Simulation summary

- SrCuO2(O2) in P-1: r2SCAN meta-GGA (remark: without LO-TO splitting) highest zone-center phonon 1181 cm-1
- BeHg2Te3 in P3m1: GGA-PBEsol (remark: without LO-TO splitting) highest zone-center phonon 457 cm-1
- AgCuCdPbSe4 in I-4: PET-OMat-S (machine-learned potential) (remark: without LO-TO splitting) highest zone-center phonon 182 cm-1
- KTl2InBr4 in P2/m: PET-MAD-S 1.6 (machine-learned potential) (remark: without LO-TO splitting) highest zone-center phonon 119 cm-1
- ordered MgS0.5Se0.5 in R-3m, (0001) plane strained biaxially by -0.5%: r2SCAN meta-GGA (remark: without LO-TO splitting) highest zone-center phonon 354 cm-1
- scheelite-type BaWO4 in I41/a, -2% biaxial strain in the (001) plane: r2SCAN meta-GGA (remark: without LO-TO splitting) highest zone-center phonon 945 cm-1 [experiment: unstrained BaWO4 (scheelite, I41/a): highest zone-centre phonon 926 cm⁻¹ (single crystal, 300 K, Raman scattering)]
- KLiMnCl6 in P312: PET-OMat-S (machine-learned potential) (remark: without LO-TO splitting) highest zone-center phonon 348 cm-1
- hexagonal-diamond Ge in P63/mmc: MACE-MPA-0+D3(BJ) (machine-learned potential) (remark: without LO-TO splitting) highest zone-center phonon 285 cm-1 [experiment: highest zone-centre phonon 299 cm⁻¹ (4-layer polytype, powder, Raman)]
- SrSiS3 in C2/m: r2SCAN meta-GGA (remark: has imaginary modes; without LO-TO splitting) highest zone-center phonon 596 cm-1
- WNbRuCu in P2/m: MACE-MPA-0 (machine-learned potential) (remark: without LO-TO splitting) highest zone-center phonon 227 cm-1
- WNbS2Se2 in P-6m2: r2SCAN+D3(BJ) (remark: without LO-TO splitting) highest zone-center phonon 418 cm-1
- BaYFe2O5 in P4/mmm: r2SCAN+U (remark: has imaginary modes; without LO-TO splitting) highest zone-center phonon 534 cm-1
- MgZr3N in Pmmm, -3.6% (100) biaxial strain, out-of-plane dimension fixed: r2SCAN meta-GGA (remark: without LO-TO splitting) highest zone-center phonon 662 cm-1
- ordered In0.75Ga0.25As in P-4m2, (110) plane strained biaxially by +1.5%: r2SCAN meta-GGA (remark: without LO-TO splitting) highest zone-center phonon 243 cm-1
- WSSe in R3m, +1.5% (0001) biaxial strain, out-of-plane dimension fixed: BEEF-vdW (remark: without LO-TO splitting) highest zone-center phonon 397 cm-1 [experiment: WSSe (P3m1): highest zone-centre phonon 422 cm⁻¹ (film, 1 layer, 10 K, Raman)]
- InMoO4 in Cmmm: r2SCAN+U (remark: without LO-TO splitting) highest zone-center phonon 801 cm-1
- Ba2SrMg2As4 in C2/m: r2SCAN meta-GGA (remark: without LO-TO splitting) highest zone-center phonon 274 cm-1
- LaNb(PO4)2(SO4) in Cc: r2SCAN meta-GGA (remark: without LO-TO splitting) highest zone-center phonon 1306 cm-1
- Sn2Mo2CGe3 in Pmm2: r2SCAN meta-GGA (remark: doubtful: it relaxed to a cell whose proportions differ from the given one's by over 8%; without LO-TO splitting) highest zone-center phonon 605 cm-1
- TaW in Fd-3m: r2SCAN meta-GGA (remark: without LO-TO splitting) highest zone-center phonon 198 cm-1
- TiRhSi in Pnma: r2SCAN meta-GGA (remark: without LO-TO splitting) highest zone-center phonon 417 cm-1
- BiInSb2S6 in Cm: HSE06+D3(BJ) (remark: without LO-TO splitting) highest zone-center phonon 314 cm-1
- Zn3BeSe4 in P-43m: B3LYP (remark: without LO-TO splitting) highest zone-center phonon 421 cm-1
- BaZn2GeGa in I4mm: r2SCAN meta-GGA (remark: without LO-TO splitting) highest zone-center phonon 178 cm-1